Simulation summary

Li3Ir2 (space group P63/mmc)
functional: DFT-PBEsol
density: 9.80 g/cm³
energy above competing phases: 72 meV/atom
states at Fermi level: 0.57 per eV per atom

Na3FeO3 (sodium iron oxide) (space group Cc, no. 9)
functional: r2SCAN+U
elastic constant (C44): 32.5 GPa
elastic constant (C55): 28.0 GPa
elastic constant (C66): 29.3 GPa
elastic constant (C15): -9.1 GPa
elastic constant (C25): 1.3 GPa
elastic constant (C35): 1.1 GPa

BaNbVO6 (barium niobium vanadium oxide) (space group P3, no. 143), mobile holes (h⁺)
functional: HSE06 + SOC
highest power factor over relaxation time (300 K): 16 ×10¹⁰ W/(m K² s)
highest power factor over relaxation time (600 K): 28 ×10¹⁰ W/(m K² s)
highest power factor over relaxation time (900 K): 31 ×10¹⁰ W/(m K² s)

Fm-3m CaTe(100) on Fd-3m Si(110), fit 3
functional: r2SCAN+rVV10 with HSE06 band edges
valence offset (film less substrate): -0.831 eV
conduction offset (film less substrate): 0.0774 eV

marcasite FeTe2 (space group Pnnm, no. 58), temp. 300 K
functional: DFT-r2SCAN
lattice thermal conductivity (a): 19 W/(m K)
lattice thermal conductivity (b): 18 W/(m K)
lattice thermal conductivity (c): 18 W/(m K)
lab value: thermal conductivity 3.36 W/(m K) (polycrystal, 300 K, measured total)

intermetallic ScHf3Fe4 (space group R-3m, no. 166)
functional: DFT-r2SCAN
plasma frequency: 4.54 eV
rms Fermi velocity: 6.81 ×10⁵ m/s
resistivity times mean free path: 16.2 ×10⁻¹⁶ Ω m²
lowest plasma frequency: 4.53 eV
highest plasma frequency: 4.54 eV
resistivity times mean free path along best axis: 16.2 ×10⁻¹⁶ Ω m²

Hf3Ni2Rh2As4 (hafnium nickel rhodium arsenide) (space group Pm, no. 6)
functional: DFT-r2SCAN
states at Fermi level with spin-orbit coupling: 0.56 per eV per atom

Ir(001) on MoC(10−11) (tungsten carbide structure)
functional: r2SCAN+rVV10
remark: this method failed its lab check
work of separation: 5.78 J/m²
work of adhesion (at most twice the metal's surface energy): 5.78 J/m²
contact angle: 51 degrees

Sr3WN4 (space group Pmn21)
functional: DFT-r2SCAN
remark: signs depend on the cell's orientation
piezoelectric stress coefficient (e15): 0.27 C/m²
piezoelectric stress coefficient (e24): 0.24 C/m²
piezoelectric stress coefficient (e31): 0.51 C/m²
piezoelectric stress coefficient (e32): 0.54 C/m²
piezoelectric stress coefficient (e33): -1.26 C/m²

NiCN2 (space group R-3m, no. 166), -4.5% (0001) biaxial strain
functional: r2SCAN+rVV10
largest spin moment on one atom: 1.460 μB
energy relative to the unstrained cell: 27.88 meV/atom
mean in-plane stress, positive in tension: -10.92 GPa

NiPdCu6 (space group P4/mmm)
functional: DFT-r2SCAN
states at the Fermi level per eV per atom of its element (Ni 3d): 0.68
states at the Fermi level per eV per atom of its element (Pd 4d): 0.17
states at the Fermi level per eV per atom of its element (Cu 3d): 0.18

C3H4N2O2 (space group C2/c, no. 15)
functional: r2SCAN+rVV10
electrons per atom (filled shells, C 2p): 2.2
band centre from the valence band top (filled shells, C 2p): -5.60 eV
electrons per atom (filled shells, H 1s): 0.6
band centre from the valence band top (filled shells, H 1s): -6.30 eV
electrons per atom (filled shells, O 2p): 4.7
band centre from the valence band top (filled shells, O 2p): -2.92 eV